First-principles data

formula; space group; case; experimental value; theory; remark; result
GaSb2BP4; Pm; -; -; DFT (PBEsol); -; lowest optical-branch frequency at the BZ center (negative for an imaginary mode) 60.80 1/cm
Pt4Cd3Al; P4/mmm; -; -; DFT (r2SCAN); -; "electric field gradient V_zz at Al -0.47 ×10²¹ V/m²; Al quadrupolar asymmetry parameter η_Q 0.00; absolute value of eQV_zz/h at the aluminum nucleus 1.66 MHz; highest nuclear quadrupole resonance frequency of aluminum 0.498 MHz"
Sc5Ag4In; P4/mmm; -; -; DFT (r2SCAN); -; "elastic constant C11 114 GPa; elastic constant C12 68.2 GPa; elastic constant C13 74.1 GPa; elastic constant C33 109 GPa; elastic constant C44 52.4 GPa; elastic constant C66 50.6 GPa"
GdBiO4; P2_1/c; evaluated at temperature T = 300 K; -; DFT (r2SCAN); -; "lattice thermal conductivity 3.1 W/(m K); isotope-pure lattice thermal conductivity (LTC) 3.1 W/(m K); lattice thermal conductivity including grain-boundary scattering (100 nm grains) 2.3 W/(m K); lattice contribution to the thermal diffusivity 1.3 mm²/s; C_V per unit volume 2.43 MJ/(m³ K); heat-capacity-weighted phonon–phonon linewidth in per cent of frequency 2.4"
ThN2; I4/mmm; -; -; DFT (r2SCAN); -; ΔH_f -1.24 eV atom⁻¹
TiTa5Sn2; P-4m2; -; -; DFT (r2SCAN); -; magnetic moment per atom 0.00 μB/atom
Zn2Sn2Sb3P; C2; -; -; r2SCAN and r2SCAN+rVV10; -; "ε_inf 15.9; ionic contribution to the dielectric constant 1.72; refr. index 3.99; birefringence magnitude 0.412; optical reflectivity at photon energies below E_g 0.359; electronic polarisability 45.5 Å³ per formula unit"
amorphous SiO2/largely crystalline HfO2 with a layer of P-Ga oxide containing 75% P and 25% Ga; -; -; -; DFT (r2SCAN); a learned potential made the glass; "ΔV_th -0.287 V; change in thickness on adding the layer 3.449 Å; relative energy per cation (crystalline oxide = 0) -0.555 eV"
NaBaMoF6; P312; -; -; hybrid DFT (HSE06); -; calculated E_g 4.40 eV
MgPd3Sn; C2/c; tin-119 Mössbauer spectra; -; DFT (r2SCAN); -; "Sn isomer shift relative to CaSnO3 or SnO2 1.40 mm/s; quadrupole splitting ΔE_Q of Sn -0.22 mm/s; electric field gradient V_zz at Sn 2.60 ×10²¹ V/m²; Sn quadrupolar asymmetry parameter η_Q 0.29"
CuAl2-type AgIn2; -; -; -; DFT (r2SCAN); -; "mean on-site force constant Φ_ii of Ag 61 N/m; mean on-site force constant Φ_ii of In 45 N/m"
LaScNi2Sn2; P-3m1; at p = 3 GPa; -; DFT (r2SCAN); -; DOS near E_F (about ±0.2 eV) 0.410 states/eV per atom
La2Pt3CuSb4; P-4m2; -; -; DFT (r2SCAN); -; interband ε_2 averaged over 800–2500 nm 33
Ba2P3; P2_1/c; -; -; r2SCAN+rVV10 shifted to the HSE06 gap; -; "real part of the refractive index at 589 nm with the electric field 3° off the a axis 3.42; RI at 589 nm (close to the ab-plane normal) 3.95; refractive index along the b axis at 589 nm 4.03"
RbCuAg2TeSe; Cm; -; -; hybrid DFT (HSE06); -; atomic volume 34.3 Å³/atom
Pd8Si; I4/mmm; -; -; DFT (r2SCAN); -; "interband ε_2 at 3 eV 10; interband ε_2 at 5 eV 5.6"
Hf2NbAl; P4/mmm; -; -; hybrid DFT (HSE06); -; DOS near E_F (about ±0.4 eV) 0.832 states/eV per atom
Sr4CaFe5O15; P4/m; -; -; hybrid DFT (HSE06); -; maximum absolute site-projected moment within Fe spheres 3.55 μ_B
rock-salt ScS; -; -; formation enthalpy -413 kJ/mol (powder, 298 K, mass-loss Knudsen effusion); DFT (PBEsol); -; ΔH_f -2.01 eV atom⁻¹
FeCoRh4Ga2; P4/mmm; -; -; DFT (r2SCAN); -; electronic density of states at the Fermi level N(E_F) 0.18 per eV per atom
BaAuSn; P6_3/mmc; (11-20) face, 7.0 Å thin film; -; DFT (PBEsol); -; calculated E_g 0.00 eV
AgInTeSe; Cc; -; -; r2SCAN+rVV10; -; "phonon cutoff frequency 219 1/cm; frequency of the highest longitudinal optical (LO) mode at the Γ point 219 1/cm; mean phonon frequency 112 1/cm; Debye temperature Θ_D based on the mean phonon frequency ⟨ω⟩ 215 K; largest gap in the vibrational density of states (VDOS) 8 1/cm; ZPE 20.9 meV/atom"
Nb2Mo2Mn8InAlSn2; P4/mmm; -; -; DFT (r2SCAN); -; atomic volume 16.0 Å³/atom
RbCrO3Cl; P2_1/c; (10-1) face, Cl termination above half a layer of O, Cr (out of CrO), Rb (out of RbO), O (out of RbO), O (out of CrO), Cl, half a layer of O and CrO; -; DFT (r2SCAN); -; Cl surface-atom displacement along the outward normal, referenced to the slab center 0.44 Å